{"formula": "InAsO4", "sg": "Cmcm", "xc": "r2SCAN meta-GGA", "r2SCAN-BTE κ_l ∥ a at 300 K [W/mK]": 13.12, "component of the lattice thermal conductivity tensor along b at 300 K (DFT-r2SCAN, BTE) [W/mK]": 7.16, "c-axis lattice thermal conductivity at 300 K from the Boltzmann transport equation with r2SCAN [W/mK]": 9.74, "Λ_50 at 300 K (phonon BTE, r2SCAN) [nm]": 58.5, "direction-averaged phonon thermal conductivity of the isotopically pure crystal at 300 K from the Boltzmann transport equation with r2SCAN [W/mK]": 10.01, "fractional four-phonon contribution to the inverse lifetime of heat-carrying phonons at 300 K from Boltzmann transport theory at the r2SCAN level [%]": 5.4}
{"formula": "SrY2S4", "sg": "Pnma", "xc": "r2SCAN meta-GGA", "r2SCAN-BTE κ_l ∥ a at 300 K [W/mK]": 1.44, "component of the lattice thermal conductivity tensor along b at 300 K (DFT-r2SCAN, BTE) [W/mK]": 3.98, "c-axis lattice thermal conductivity at 300 K from the Boltzmann transport equation with r2SCAN [W/mK]": 2.06, "Λ_50 at 300 K (phonon BTE, r2SCAN) [nm]": 26.0, "direction-averaged phonon thermal conductivity of the isotopically pure crystal at 300 K from the Boltzmann transport equation with r2SCAN [W/mK]": 2.51, "fractional four-phonon contribution to the inverse lifetime of heat-carrying phonons at 300 K from Boltzmann transport theory at the r2SCAN level [%]": 10.9}
{"formula": "ordered AlSb0.5P0.5", "sg": "R3m", "xc": "r2SCAN meta-GGA", "r2SCAN-BTE κ_l ∥ a at 300 K [W/mK]": 42.02, "component of the lattice thermal conductivity tensor along b at 300 K (DFT-r2SCAN, BTE) [W/mK]": 42.02, "c-axis lattice thermal conductivity at 300 K from the Boltzmann transport equation with r2SCAN [W/mK]": 29.57, "Λ_50 at 300 K (phonon BTE, r2SCAN) [nm]": 166.3, "direction-averaged phonon thermal conductivity of the isotopically pure crystal at 300 K from the Boltzmann transport equation with r2SCAN [W/mK]": 38.80, "fractional four-phonon contribution to the inverse lifetime of heat-carrying phonons at 300 K from Boltzmann transport theory at the r2SCAN level [%]": 12.2}
{"formula": "Ca5Sb2Te2", "sg": "Cmce", "xc": "r2SCAN meta-GGA", "r2SCAN-BTE κ_l ∥ a at 300 K [W/mK]": 1.00, "component of the lattice thermal conductivity tensor along b at 300 K (DFT-r2SCAN, BTE) [W/mK]": 0.83, "c-axis lattice thermal conductivity at 300 K from the Boltzmann transport equation with r2SCAN [W/mK]": 0.98, "Λ_50 at 300 K (phonon BTE, r2SCAN) [nm]": 13.4, "direction-averaged phonon thermal conductivity of the isotopically pure crystal at 300 K from the Boltzmann transport equation with r2SCAN [W/mK]": 0.94, "fractional four-phonon contribution to the inverse lifetime of heat-carrying phonons at 300 K from Boltzmann transport theory at the r2SCAN level [%]": 11.4}
{"formula": "wurtsalt ZnZrN2", "xc": "r2SCAN meta-GGA", "r2SCAN-BTE κ_l ∥ a at 300 K [W/mK]": 8.25, "component of the lattice thermal conductivity tensor along b at 300 K (DFT-r2SCAN, BTE) [W/mK]": 8.25, "c-axis lattice thermal conductivity at 300 K from the Boltzmann transport equation with r2SCAN [W/mK]": 7.39, "Λ_50 at 300 K (phonon BTE, r2SCAN) [nm]": 20.7, "direction-averaged phonon thermal conductivity of the isotopically pure crystal at 300 K from the Boltzmann transport equation with r2SCAN [W/mK]": 8.14, "fractional four-phonon contribution to the inverse lifetime of heat-carrying phonons at 300 K from Boltzmann transport theory at the r2SCAN level [%]": 10.0}
{"formula": "Sr6N3I2Br", "sg": "P-3m1", "xc": "r2SCAN meta-GGA", "r2SCAN-BTE κ_l ∥ a at 300 K [W/mK]": 3.37, "component of the lattice thermal conductivity tensor along b at 300 K (DFT-r2SCAN, BTE) [W/mK]": 3.37, "c-axis lattice thermal conductivity at 300 K from the Boltzmann transport equation with r2SCAN [W/mK]": 1.72, "Λ_50 at 300 K (phonon BTE, r2SCAN) [nm]": 12.0, "direction-averaged phonon thermal conductivity of the isotopically pure crystal at 300 K from the Boltzmann transport equation with r2SCAN [W/mK]": 2.83, "fractional four-phonon contribution to the inverse lifetime of heat-carrying phonons at 300 K from Boltzmann transport theory at the r2SCAN level [%]": 9.1}
{"formula": "GdVO4", "sg": "I41/a", "xc": "r2SCAN meta-GGA", "remark": "without scattering by spins", "r2SCAN-BTE κ_l ∥ a at 300 K [W/mK]": 6.72, "component of the lattice thermal conductivity tensor along b at 300 K (DFT-r2SCAN, BTE) [W/mK]": 6.72, "c-axis lattice thermal conductivity at 300 K from the Boltzmann transport equation with r2SCAN [W/mK]": 5.66, "direction-averaged phonon thermal conductivity of the isotopically pure crystal at 300 K from the Boltzmann transport equation with r2SCAN [W/mK]": 6.40, "r2SCAN Boltzmann-transport lattice thermal conductivity κ_l along the best-conducting direction at 300 K [W/mK]": 6.72, "measured": "GdVO4 (I41/amd): thermal conductivity 8.5 W/(m K) (in the basal plane, 295 K, quasi-one-dimensional flash method), thermal conductivity 12.3 W/(m K) (along c, 300 K, steady-state longitudinal heat flow)"}
{"formula": "dolomite-type BaTi(BO3)2", "xc": "r2SCAN meta-GGA", "r2SCAN-BTE κ_l ∥ a at 300 K [W/mK]": 3.62, "component of the lattice thermal conductivity tensor along b at 300 K (DFT-r2SCAN, BTE) [W/mK]": 3.62, "c-axis lattice thermal conductivity at 300 K from the Boltzmann transport equation with r2SCAN [W/mK]": 0.97, "Λ_50 at 300 K (phonon BTE, r2SCAN) [nm]": 2.2, "direction-averaged phonon thermal conductivity of the isotopically pure crystal at 300 K from the Boltzmann transport equation with r2SCAN [W/mK]": 2.77, "fractional four-phonon contribution to the inverse lifetime of heat-carrying phonons at 300 K from Boltzmann transport theory at the r2SCAN level [%]": 21.7}